First-principles data

formula	symmetry	functional	remark	energy of formation [eV per atom]	experiment
cubic intermetallic HfPd2Zn	Fm-3m, no. 225	DFT (r2SCAN)	-	-0.7	-
monoclinic sodium copper magnesium selenide Na2Cu2MgSe4	C2/m, no. 12	DFT (r2SCAN)	-	-0.8	-
monoclinic silver scandium aluminum oxide Ag3ScAl2O6	C2/m, no. 12	r2SCAN+rVV10	doubtful: it includes the strain energy of another functional's geometry	-2.3	-
tetragonal ordered Hf0.5Ti0.5Ir	P4/mmm, no. 123	DFT (r2SCAN)	-	-0.9	-
orthorhombic intermetallic Au3Ag	Cmmm, no. 65	optB88-vdW	-	0.0	-
wolframite-type InVO4	P2/c	DFT (PBEsol)	-	-2.0	-
orthorhombic intermetallic Ag7Al	Fmmm, no. 69	MACE-MPA-0 (machine-learned potential)	-	0.0	-
rhombohedral As7Ba3Cd4CeLiMg	R3m, no. 160	DFT (r2SCAN)	-	-1.0	-
cubic Ca24GeO32Ti3	Pm-3m, no. 221	r2SCANh	-	-3.2	-
alamosite (O3PbSi)	-	r2SCAN+D3	-	-2.4	formation enthalpy = -273.83 kcal/mol (alamosite)
rhombohedral calcium tungsten oxide CaWO4	R-3m, no. 166	hybrid DFT (HSE06)	doubtful: it includes the strain energy of another functional's geometry	-2.4	CaWO4 (scheelite, I41/a): formation enthalpy = -1645.2 kJ/mol (298 K)
monoclinic BiLa3OP	P21/m, no. 11	r2SCAN+rVV10	-	-2.1	-
trigonal ordered Mg1.5Cd0.5Cu3Si	P3m1, no. 156	DFT (r2SCAN)	-	-0.2	-
monoclinic O10Y6	C2/m, no. 12	DFT (r2SCAN)	-	-3.6	-
tetragonal intermetallic LaPtIn3	I4mm, no. 107	DFT (r2SCAN)	-	-0.7	-
orthorhombic intermetallic Rh2AgZn3	Cmmm, no. 65	revTPSS	doubtful: it includes the strain energy of another functional's geometry	-0.4	-
tetragonal intermetallic HfTiMoAu	P4mm, no. 99	MACE-MPA-0 (machine-learned potential)	-	-0.4	-
monoclinic calcium tin bromide CaSn2Br6	C2/m, no. 12	r2SCAN+rVV10	-	-1.3	-
trigonal magnesium scandium gallium chloride MgScGaCl6	P-31c, no. 163	r2SCAN+rVV10	-	-2.0	-
Ca2TaSnO6	R3	DFT (r2SCAN)	-	-2.8	-
C4H5CoN9	P21/c	r2SCAN+rVV10	-	0.1	-
monoclinic titanium chloride TiCl4	P21/c, no. 14	revTPSS	it relaxed far from the starting structure	-1.6	-
monoclinic tin vanadium oxide SnV3O9	Cc, no. 9	r2SCAN+U	-	-2.2	-
triclinic BiO6PbYZr	P1, no. 1	r2SCAN+rVV10	-	-2.7	-
tetragonal Cl5Fr2NbO	I4mm, no. 107	r2SCAN+rVV10	-	-2.2	-
tetragonal Ca2H2Te	I4/mmm, no. 139	DFT (r2SCAN)	-	-1.2	-
AuCu3-type Pt3Y	-	rev-vdW-DF2	-	-1.0	formation enthalpy = -347.6 kJ/mol (direct synthesis calorimetry)
monoclinic Ge2PPd8	C2/m, no. 12	DFT (r2SCAN)	-	-0.5	-
monoclinic C6H8Cl2N2Ni	P2/c, no. 13	r2SCAN+rVV10	-	-0.3	-
Ce5AsS4	I4/mmm	DFT (r2SCAN)	-	-2.2	-
orthorhombic intermetallic CaPd2Au3	Cmmm, no. 65	DFT (r2SCAN)	-	-0.4	-
monoclinic Cu2Se2SnTe2Zn	C2, no. 5	DFT (r2SCAN)	-	-0.4	-